Computed values

We ran PBEsol on Cr3Hf2Ta3C8 (P2/m) and found that its shortest Ta nearest-neighbour distance is 2.195 Å and its first-shell Ta bond distance (max.) is 2.205 Å.
When rutile niobium dioxide (P4₂/mnm) is calculated with SCAN+rVV10 (remark: doubtful: it includes the strain energy of another functional's geometry), the formation energy is -2.85 eV per atom. Measurements on NbO2 (P42/mnm) find a formation enthalpy of -190.9 kcal/mol (tetragonal, TiO2 type, 298 K).
We ran Meep, on r²SCAN+rVV10 with the gap of G₀W₀@r²SCAN on RhAsSe (P213) (gap: G0W0, wavelength: 365, period: 100, width: 30, height: 150) and found that its wire-grid polarisation extinction ratio for 365 nm light is 48.8 dB and its WGP transmission T (λ = 365 nm) is 59 %.
We ran r2SCAN on Ti₅Ge₂As₂ (Cmce) and found that its absorption cross section per unit volume of a small sphere in water from 400 to 700 nm is 14 μm²/μm³ and its absorption cross section per unit volume of a small sphere in water from 700 to 1350 nm is 6.1 μm²/μm³.
We ran PBE0 on Pb₄Ga₄GeS₁₂ (P4̄2₁c) and found that its computed smallest direct band-gap energy Eg,dir is 3.99 eV. When it is measured, the band gap is 2.28 eV (optical absorption edge).
We ran r²SCAN+rVV10 on In₇Bi₃ (Cmmm) and found that its density of states at the Fermi level with spin-orbit coupling is 0.50 per eV per atom.
We ran the study of adsorption in HSE06+D4 (starting from r²SCAN's structures) on the (001) Nb₃Pd surface (Cmmm) and found that its oxygen adsorption energy E_ads at the HSE06-D4 level is -2.16 eV.
We ran GLLB-SC on MgHgCdSe₃ (P3m1) and found that its average electron effective mass is 0.09 m0.
We ran r2SCAN on LaCu₂Zn₃ (P6/mmm) and found that its formation energy is -0.31 eV per atom.
We ran r2SCAN on Ag₄SbTe (P4/mmm) and found that its principal EFG component Vzz at the Te site is 19.1 ×10²¹ V/m² and its quadrupole asymmetry parameter for tellurium is 0.00.
When p-type carriers in GaSiTe₃ (P3̄1m) is calculated with HSE06+SOC, the peak thermoelectric power factor per relaxation time at 300 K for a thermopower magnitude of 100 μV/K or more is 4.0 ×10¹⁰ W/(m K² s).
We ran r²SCAN+rVV10 on TlLaSiSe₄ (P2₁) and found that its convex hull distance ΔE_hull is 0.0 meV per atom, its cohesive energy of the solid is 4.40 eV per atom, its density ρ is 5.75 g cm⁻³ and its SOC-corrected formation energy is -1.202 eV per atom.
When CaAg(SeO₃)₂ (C2/c) is calculated with r2SCAN, the electron effective mass mn* (density of states) is 11 m0, the effective DOS Nc (T = 300 K) is 8.9e+20 cm⁻³, the separation between the lowest conduction band and the next one of the same spin is 0.00 eV, the hole eff. mass is 8.3 m0, the density-of-states mass md* for holes is 8.9 m0 and the hole effective density of states (Nv) at 300 K is 6.6e+20 cm⁻³.
We ran r²SCAN+rVV10 on C₁₄H₁₄Cl₂CuN₂O₂ (P1̄) and found that its electron m* at 13° relative to the c axis is 26 m0.
When anatase TiO2 (I41/amd) is calculated with optB88-vdW, the volume per atom is 11.6 Å3/atom. Experiment gives TiO2 (I41/amd) a volume of 11.36 Å³/atom (diffraction).
When CaAgCl₃ (C2/m) is calculated with r²SCAN+SOC, the spin-orbit-induced spin splitting in the valence band is 0.00 meV, the valence-band spin-splitting strength αv is 0.00 eV Å, the spin-orbit-induced spin splitting in the conduction band is 0.00 meV and the CB spin-splitting coefficient α is 0.00 eV Å.
We ran r²SCAN+rVV10 on GeSe₂F₅ (C2/m) and found that its electron occupation of the 4s subshell per germanium atom is 0.5, its occupied Ge 4s band centre relative to EF is -9.63 eV, its electron occupation of the 4p subshell per germanium atom is 0.7, its occupied Ge 4p band centre relative to EF is -6.78 eV, its electron occupation of the 4p subshell per selenium atom is 3.4 and its occupied Se 4p band centre relative to EF is -3.48 eV.
When Hf₂ZrNbN₄ (P2/m) is calculated with r2SCAN, the elastic tensor component C11 is 490 GPa, the elastic tensor component C12 is 161 GPa, the elastic tensor component C13 is 193 GPa, the elastic tensor component C22 is 494 GPa, the elastic tensor component C23 is 193 GPa and the elastic tensor component C33 is 430 GPa.
We ran r²SCAN+U on CrTa₂O₅N (Cmmm) and found that its convex hull distance ΔE_hull is 44 meV per atom, its density ρ is 8.35 g cm⁻³ and its SOC-corrected formation energy is -2.612 eV per atom.
We ran r²SCAN+U on Ba₂ScUO₆ (Fm3̄m) and found that its highest pure quadrupole resonance frequency of oxygen is 0.120 MHz.
When Ca₄Ni₄Si₃ (Cmcm) is calculated with r2SCAN, the real dielectric function ε1(633 nm) is -3.2 and the Im(ε) at 633 nm is 13.
When Na3Cu2FeO6 (C2/m) is calculated with r²SCAN+U, the computed bandgap energy is 0.72 eV.
We ran r²SCAN+U+rVV10 on RaFeCl₄ (I4₁22) and found that its electron eff. mass (ab plane) is 42 m0.
When a neutral vacancy on the N sublattice (V(N)) in InHf₃N₂ (P6₃/mmc) (N-rich) is calculated with r2SCAN, the unrelaxed E_form is 3.95 eV.